Computed values

PBEsol+DMFT gives a (112̄0) slab of PdPt₂NiGe₂ (P3m1) (film thickness 4.0 Å) a Sommerfeld coefficient of 8.580 mJ/(mol K²).
PBEsol+DMFT gives MgV₃Fe₈ (R3m) a Sommerfeld coefficient of 140.2 mJ/(mol K²).
PBEsol+DMFT gives Cu2RhAl3 (Cmmm) a Sommerfeld coefficient of 3.144 mJ/(mol K²).
PBEsol+DMFT gives RuB2 (Pmmn) (+1% biaxial strain in the (100) plane) a Sommerfeld coefficient of 1.440 mJ/(mol K²). Experiment gives RuB2 (Pmmn) a Sommerfeld coefficient of 1.65 mJ/(mol K²) (from 0.085 to 3 K, from the heat capacity, on a polycrystal).